{"formula": "orthorhombic WP2", "case": "+2% biaxial strain in the (001) plane", "xc": "r2SCAN+SOC", "average volume per atom [Å^3/atom]": 15.2, "observed": "unstrained WP2 (Cmc21): volume = 14.64 Å³/atom (diffraction)"}